Zr3Rh2Pd (space group P4/mmm) | r2SCAN | plasma frequency 5.42 eV | rms Fermi velocity 4.69 ×10⁵ m/s | resistivity times mean free path 8.33 ×10⁻¹⁶ Ω m² | lowest plasma frequency 4.16 eV | highest plasma frequency 5.95 eV | resistivity times mean free path along best axis 7.08 ×10⁻¹⁶ Ω m²
BiO(IO₃) (space group Pca2₁), Pb(Bi) center | r2SCAN+rVV10 with HSE06 band edges (remark: further charges may be stable) | zero phonon line (electron capture at charge 0) 2.46 eV | relaxation energy (electron capture at charge 0) 0.87 eV | mean phonon energy (electron capture at charge 0) 54 meV | lower bound on the Huang Rhys factor (electron capture at charge 0) 16.0 | emission peak if radiative (electron capture at charge 0) 1.59 eV
LiGeBiTe₃ (11-20) (space group P3m1), 6.4 Å thick | PET-OMat-S (machine-learned potential) | surface energy 0.38 J/m2
CoPt₉Ga₂ (space group P4/mmm) | r2SCAN | resistivity times mean free path along worst axis 13.2 ×10⁻¹⁶ Ω m² | spin polarisation of current 7 %
Ba₄Pt₂Zn (space group Cm) | r2SCAN | plasma frequency 1.93 eV | rms Fermi velocity 2.83 ×10⁵ m/s | resistivity times mean free path 39.9 ×10⁻¹⁶ Ω m² | lowest plasma frequency 1.77 eV | highest plasma frequency 2.05 eV | resistivity times mean free path along best axis 35.3 ×10⁻¹⁶ Ω m²
Sc₂NiGa₃ (space group Cm) | r2SCAN | bulk modulus 102 GPa
CsCl-type CaPd | r2SCAN | electron phonon coupling lambda 0.14 | three lowest branches share of lambda 70 % | superconducting temperature 0.00 K | superconducting temperature anisotropic 0.00 K | Sommerfeld coefficient with phonon enhancement 1.8 mJ/(K² mol of formula units) | states of both spins at Fermi level 0.33 per eV per atom
AlSCl7 (space group Pc) | r2SCAN+rVV10 | field gradient Vzz (Al) 0.47 ×10²¹ V/m² | field gradient's asymmetry (Al) 0.67 | quadrupole coupling size (Al) 1.67 MHz | highest NQR line (Al) 0.466 MHz | field gradient Vzz (S) -15.8 ×10²¹ V/m² | field gradient's asymmetry (S) 0.07
LaGaSe₂ (space group Pm) | r2SCAN+rVV10 | elastic constant (C44) 42.9 GPa | elastic constant (C55) 36.7 GPa | elastic constant (C66) 54.0 GPa | elastic constant (C15) -5.1 GPa | elastic constant (C25) -1.8 GPa | elastic constant (C35) -6.5 GPa
Gd₂W₄O₁₅ (010) (space group P2₁/c), terminated by a half-occupied layer of O, with O, O, W, O, a half-occupied layer of O and W beneath, from the bulk band edges | HSE06 | surface ionization energy 10.03 eV
Ba₂In₂Sn₇ (space group C2/m) | r2SCAN | absorption of a small sphere in water (400 to 700 nm) 13 μm²/μm³ | absorption of a small sphere in water (700 to 1350 nm) 4.3 μm²/μm³
ScNb2Al (space group P4/mmm) | r2SCAN | lowest optical phonon at the zone centre (negative if imaginary) 157.3 cm⁻¹
diamond cubic Pb | PET-MAD-S 1.6 (machine-learned potential) | volume 41.4 Å³/atom; vs measured: Pb (Fm-3m): volume 30.32 Å³/atom (diffraction)
YRhPO (space group P4/nmm) | r2SCAN | density 6.36 g/cm³
NaAgAl₂S₂Te₂ (space group C2) | r2SCAN | volume 26.3 Å³/atom
alpha-Ta₂C, strained +1.12% in shear between [1-100] and [0001] | LDA | calculated band gap 0.00 eV; vs measured: unstrained Ta2C (P-3m1): band gap 0 eV (a metal, no gap)
AgInO(SeO₄) (space group C2/c) | r2SCAN | volume 14.1 Å³/atom
GaRuO₄ (space group P2₁/c) | r2SCAN | net magnetic moment 0.00 μB/atom
Au₂Ag (space group Fddd), In(Ag) center, substitution level 1/8 | OFR2 (remark: doubtful: it includes the strain energy of another functional's geometry) | substitution energy -0.49 eV
Mg2InPN4 (space group Pmn21), Li on Mg's site | r2SCAN with HSE06 band edges (remark: further charges may be stable) | emission width at 300 K (electron capture at charge 0) 0.58 eV
AgGaP₂Se₆ (space group P-31c), S(Se) center, growth conditions giving the lowest defect formation energy | r2SCAN+rVV10 with HSE06 band edges | formation energy with Fermi level in mid gap 0.08 eV
K₃Ba₂NpO₆ (space group C2/m) | r2SCAN | nearest neighbours (Np–O) 2.17 Å | nearest neighbours (Ba–O) 2.68 Å | nearest neighbours (K–O) 2.71 Å
wurtzite-derived ZnTiN₂ | r2SCAN | volume 12.0 Å³/atom
Mg₃Hf₂ZrN₆ (space group C2/m) | r2SCAN+SOC | undoped conductivity over relaxation time (best conducting, 900 K) 0.0014 ×10¹⁸ per Ω m s | undoped conductivity over relaxation time (second, 900 K) 0.0014 ×10¹⁸ per Ω m s | undoped conductivity over relaxation time (third, 900 K) 0.0013 ×10¹⁸ per Ω m s